DFT results

PBE gives PtBe3 (space group Pm-3n) a mass per unit volume of 9.05 g/cm³, an energy relative to competing phases of 143 meV atom⁻¹, a cohesion energy of 4.57 eV per atom and a DOS(EF) of 0.39 per eV per atom.
r2SCAN+rVV10 gives AsRb (space group P2_12_12_1) an IIR of the most intense line of 19 km/mol per formula unit, a ΣI_IR/V (all modes) of 1.60 km/mol per Å³, a relative contribution of the strongest band to the total infrared intensity of 18 % and a highest zone-centre vibrational wavenumber excluding the longitudinal-optical (LO) shift of 209 1/cm.
In experiments on Li2O2 (P63/mmc), the volume is 8.37 Å³/atom (diffraction). r²SCAN gives Li2O2 (lithium peroxide) (space group Pnnm) a mean atomic volume of 8.9 Å³ per atom.
r²SCAN predicts that Ni3Fe2GeO8 (space group R3m) has a largest atomic magnetic moment of 3.80 Bohr magnetons, a volume magnetization μ0M of 0.50 T and a ferromagnetic stabilization energy relative to the lowest competing magnetic order of -183 meV per magnetic atom.
PBEsol predicts that NaN3 (space group R-3m) (-1.6% biaxial strain in the (0001) plane) has a min. optical phonon freq. at Γ (imag. as negative) of 128.7 1/cm.
r2SCAN disordered spins, mean field predicts that cubic LaMn7O12 (transition: Curie) has a mean-field TC from the disordered local moment (DLM) state of 653 K.
PET-OMAD-S (machine-learned potential) gives ordered CdTe0.25S0.75 (space group P-43m) a Hill shear modulus of 15.82 GPa, a VRH-averaged elastic modulus E of 43.16 GPa, a highest zone-center phonon frequency of the computed cell of 264.4 1/cm, an E_mix (ref. CdTe and CdS, both F-43m) of 28.91 meV atom⁻¹, a νH of 0.364 and a polycrystalline longitudinal sound velocity of 3.778 km s⁻¹.
r2SCAN+rVV10 predicts that a sheet of LuTaS2Se2 (space group Pm) (2 layers) has a cleaving energy of 0.33 J/m².
RPBE predicts that CNNb2Zr2 (space group P4mm) has a mean atomic volume of 15.4 Å³ per atom.
r2SCAN+rVV10 predicts that InLiSiTe4 (space group I-4) has a mean atomic volume of 33.2 Å³ per atom.
G0W0@r2SCAN predicts that Bi4Pt3Th3 (space group I-43d) (start: r²SCAN) has a lowest direct Eg^QP (G0W0 from r2SCAN) of 1.05 eV and a difference between the direct and fundamental band gaps (G0W0 from r2SCAN) of 0.03 eV.
r2SCAN+rVV10 predicts that ordered Rb0.5K0.5Te (space group Pmc2_1) has a formation energy from the elements of -1.02 eV per atom.
r²SCAN gives AlLiPd2 (space group I4/mmm) a mean atomic volume of 13.4 Å³ per atom.
PET-MAD-S 1.6+D3(BJ) (machine-learned potential) gives a two-dimensional crystal of SbBr3 (antimony tribromide) (space group C2/m) (4 layers) a cleaving energy of 0.20 J/m².
PET-OMAD-S (machine-learned potential) predicts that CdHgTe2 (space group R3m) has a min. optical phonon freq. at Γ (imag. as negative) of 15.35 1/cm.
PBEsol gives Ga2Y (space group P6/mmm) (remark: doubtful) a min. optical phonon freq. at Γ (imag. as negative) of 44.21 1/cm.
PBE gives the (110) face of Al2CoPtRu2 (space group P4mm) (4.1 Å film) an E_surf of 1.88 J/m².
r²SCAN predicts that BaBi2O9Sb2 (space group I4/mmm) has a formation energy from the elements of -1.70 eV per atom.
r2SCAN+rVV10 predicts that ThP2 (space group P21/m) has a mean atomic volume of 22.5 Å³ per atom.
HSE06 gives Sn2P2S6 (tin thiohypodiphosphate) (space group Cc) a calculated smallest direct band-gap energy Eg,dir of 2.90 eV.
r²SCAN gives Ga2N4ScY (space group Cmmm) a calculated band gap Eg of 0.00 eV.
PBE gives NbSiV (space group P3m1) a DOS near EF (about ±0.2 eV) of 0.642 states/eV per atom and an avg. Fermi velocity vF of 4.192 10⁵ m/s.
r²SCAN predicts that HgP2Tl4 (space group R-3m) has a magnetization M of 0.00 Bohr magnetons per atom.
r²SCAN predicts that Mg2Ru4SbSn (space group R-3m) has a mean atomic volume of 15.4 Å³ per atom.